Calculated properties

| crystal | symmetry | system | theory | remark | result | observed |
|---|---|---|---|---|---|---|
| rhombohedral AgCaClSe | R-3m | - | r²SCAN+D3(BJ) | - | calculated energy band gap 2.09 eV | - |
| tetragonal LaVO4 | I41/amd | - | r²SCAN | - | lattice constant a 7.462 Å; cell parameter along the c axis 6.549 Å; density 4.623 g/cm^3; ⟨dNN⟩ 1.841 Å; mean nearest-neighbour (NN) distance of vanadium for a coordination number of 4 1.716 Å | a = 7.458, c = 6.542 Å (X-ray diffraction) |
| monoclinic Na2O2Zn | P2_1/c | - | HSE | - | net magnetic moment μ 0.00 μB/atom | - |
| PdSe5 | R-3 | - | HSE | - | heat of formation -0.15 eV/atom | - |
| orthorhombic Al2Fe3Mn | Cmmm | - | PBEsol+DMFT | - | largest lasting magnetic moment of any d shell in the paramagnetic regime 1.929 Bohr magnetons; largest unscreened (instantaneous) d-shell local moment 2.592 Bohr magnetons; quasiparticle mass renormalization 2.909 | - |
| monoclinic S2SeZr(102) surface | P2_1/m | outermost layer half a plane of S, subsurface Se, half a plane of S and Zr, from the bulk band edges | HSE | - | surface electron affinity (EA) 4.48 eV | - |
| tetragonal Mn2Ni | I4_1/amd | - | r²SCAN | - | Mn 3d orbital occupancy per atom 5.6; occupied Mn 3d band center relative to the Fermi level -3.39 eV; Ni 3d orbital occupancy per atom 8.9; occupied Ni 3d band center relative to the Fermi level -2.17 eV | - |
| Ca2CuIrO6 | C2/m | - | r²SCAN | - | cohesive energy per atom with spin-orbit coupling (SOC) 4.96 eV/atom | - |
| hexagonal MoS4W | P-6m2 | rhenium at the tungsten position | r²SCAN+rVV10 with HSE06 band edges | - | number of unpaired spins in charge state +1 0.00; number of unpaired spins in charge state 0 1 | - |
| Ca4Al3CrSiBO14 | P1 | - | r²SCAN+U, with HSE06's ε∞ | - | largest squared coupling factor of the longitudinal thickness mode 3.3 %; g33,max 84.4 mV m/N; maximum piezoelectric energy-harvesting FOM (e31,f)²/(ε_0ε_r) 5.3 GPa; largest squared coupling factor of the thickness-shear mode 8.0 % | - |
| monoclinic Dy2NdRb3S6 | C2/m | - | r²SCAN+rVV10 | 4f levels left out | E_hull 3 meV/atom; density 4.61 g/cm^3 | - |
| Cu/Ga2AsP (001) stack | - | - | r²SCAN | - | interfacial energy 1.25 J/m2 | - |